{"formula": "Pb(IO3)2", "sg": "Pbcn", "xc": "r2SCAN+rVV10", "calculated band gap [eV]": 2.98}
{"formula": "AlPN2", "sg": "Pmma, #51", "xc": "DFT-LDA", "density of states within about 0.2 eV of the Fermi level [states/eV per atom]": 0.267}
{"formula": "Mn5Br12", "sg": "P1, #1", "xc": "r2SCAN+U+rVV10", "remark": "the magnetic order is undecided", "largest atomic moment [μB]": 4.51, "magnetisation [T]": 0.57, "size of the spin polarisation at Fermi level [%]": 100, "lead of parallel spins over the best other order [meV per magnetic atom]": 1.8}
{"formula": "Cs2CrCl4", "sg": "Cmce, #64", "xc": "DFT (PBE)", "net moment [μB/atom]": 0.57}
{"formula": "cubic AlP", "case": "+2% biaxial strain in the (001) plane, other dimensions held", "xc": "GW (G0W0 from PBE)", "calculated smallest direct gap [eV]": 3.720, "measured": "unstrained AlP (F-43m): smallest direct gap 3.56 eV (300 K)"}
{"formula": "VWSe2Te2", "sg": "P-6m2", "xc": "DFT-LDA", "calculated band gap [eV]": 0.00}
{"formula": "chalcopyrite-type NaPN2", "xc": "DFT (PBEsol)", "density [g/cm³]": 3.136, "mean distance to the nearest neighbour [Å]": 1.835, "lattice constant a [Å]": 4.973, "lattice constant c [Å]": 7.018, "mean distance from the Na site to its 4 nearest neighbours [Å]": 2.402, "measured": "a = 4.972, c = 6.976 Å (diffraction)"}
{"formula": "Lu(OH)Cl2", "sg": "C2/m, #12", "xc": "r2SCAN+D4", "density [g/cm³]": 4.52}